{"compound": "C18H22CuN4O8", "space_group": "P-1", "method": "HSE", "calculated band gap [eV]": 3.7}
{"compound": "SnTaF7", "space_group": "P21/m", "method": "r2SCAN+rVV10", "calculated band gap [eV]": 4.5}
{"compound": "La2SiO4", "space_group": "P1", "method": "r²SCAN", "calculated band gap [eV]": 1.4}
{"compound": "PdNi2", "space_group": "Fmmm", "method": "LDA", "calculated band gap [eV]": 0.0}
{"compound": "CrTaO4", "space_group": "I41md", "method": "HSE", "calculated band gap [eV]": 4.0, "experimental value": "CrTaO4 (alloy, P42/mnm): band gap = 2.82 eV (UV-vis diffuse reflectance)"}
{"compound": "Li2YbNb2O7", "space_group": "Imm2", "method": "HSE", "calculated band gap [eV]": 0.4}
{"compound": "LiAmSe2", "space_group": "R-3m", "method": "HSE", "calculated band gap [eV]": 0.9}
{"compound": "KLiUSe3", "space_group": "Cmcm", "method": "r2SCAN+rVV10", "calculated band gap [eV]": 0.0}
{"compound": "AgAuO2", "space_group": "P21/c", "method": "G0W0 with spin-orbit coupling", "calculated band gap [eV]": 1.6}
{"compound": "Li2GeF6", "space_group": "P-31m", "method": "HSE", "calculated band gap [eV]": 8.8}
{"compound": "Nb6CP2", "space_group": "C2/m", "method": "HSE", "calculated band gap [eV]": 0.0}
{"compound": "La4Y3ScSe8", "space_group": "R-3m", "method": "r2SCAN+rVV10", "calculated band gap [eV]": 0.0}
{"compound": "Ca3Al2O6", "space_group": "P1", "method": "r²SCAN", "calculated band gap [eV]": 4.7}
{"compound": "LaCe3O4Br4", "space_group": "Amm2", "method": "r2SCAN+rVV10", "calculated band gap [eV]": 0.6}
{"compound": "C28H22N8O6", "space_group": "P-1", "method": "HSE", "calculated band gap [eV]": 4.0}
{"compound": "Fe5Si", "space_group": "P-3m1", "system": "-1% biaxial strain in the (0001) plane", "method": "LDA", "calculated band gap [eV]": 0.0}
{"compound": "ordered Sc2Zr0.5Ti0.5O", "space_group": "P-3m1", "system": "2/2 superlattice", "method": "LDA", "calculated band gap [eV]": 0.0}
{"compound": "CsPbBr3", "space_group": "I4/mcm", "system": "+0.8% biaxial strain parallel to (110)", "method": "HSE", "calculated band gap [eV]": 2.5}
{"compound": "ordered Zr0.5Ti0.5Se2", "space_group": "P2/m", "method": "vdW-DF2", "remark": "doubtful: the gap is so narrow that the bands may be crossed or inverted", "calculated band gap [eV]": 0.1}
{"compound": "TiTa2Si2", "space_group": "P4/mbm", "system": "(100) surface, 13.2 Å film", "method": "optB88-vdW", "calculated band gap [eV]": 0.0}
{"compound": "Ti12Zn3Sn", "space_group": "Pmmm", "method": "r²SCAN", "calculated band gap [eV]": 0.0}
{"compound": "LiAgVO3(OH)", "space_group": "P21", "method": "optB88-vdW", "calculated band gap [eV]": 1.9}
{"compound": "NaLiSc2S4", "space_group": "P3m1", "system": "1 + 1 superlattice", "method": "HSE", "calculated band gap [eV]": 2.5}
{"compound": "InSiTe2S", "space_group": "C2", "system": "under an applied pressure of 0.5 GPa", "method": "HSE06+D3(BJ)", "calculated band gap [eV]": 0.9}
{"compound": "K2UPuS6", "space_group": "P21/c", "method": "r2SCAN+rVV10", "calculated band gap [eV]": 0.5}
{"compound": "LaIr3Al5", "space_group": "Pnma", "method": "r²SCAN", "calculated band gap [eV]": 0.0}
{"compound": "K2NiF4-type Ca2SiO4", "method": "HSE", "calculated band gap [eV]": 6.1}
{"compound": "Rb2Sr2Au3Bi", "space_group": "R-3m", "method": "HSE06 with spin-orbit coupling", "calculated band gap [eV]": 0.0}
{"compound": "Mg3SiO4F2", "space_group": "Pnma", "method": "HSE", "calculated band gap [eV]": 7.2}
{"compound": "DyCrB4", "space_group": "Pbam", "method": "HSE", "remark": "4f levels left out", "calculated band gap [eV]": 0.0}
{"compound": "InGa5N6", "space_group": "Pmc21", "method": "r²SCAN", "calculated band gap [eV]": 1.6}
{"compound": "Ag2O3", "space_group": "Fdd2", "method": "GGA-PBEsol", "calculated band gap [eV]": 0.4}